Simulation summary

compound; symmetry; system; theory; lattice thermal conductivity along c at 300 K by the Boltzmann equation in r2SCAN [W/(m K)]; measured
AgIn5S8; F-43m; temperature: 300; r2SCAN meta-GGA; 2.29; AgIn5S8 (alloy, Fd-3m): thermal conductivity 2.6 W/(m K) (300 K, absolute steady-state method)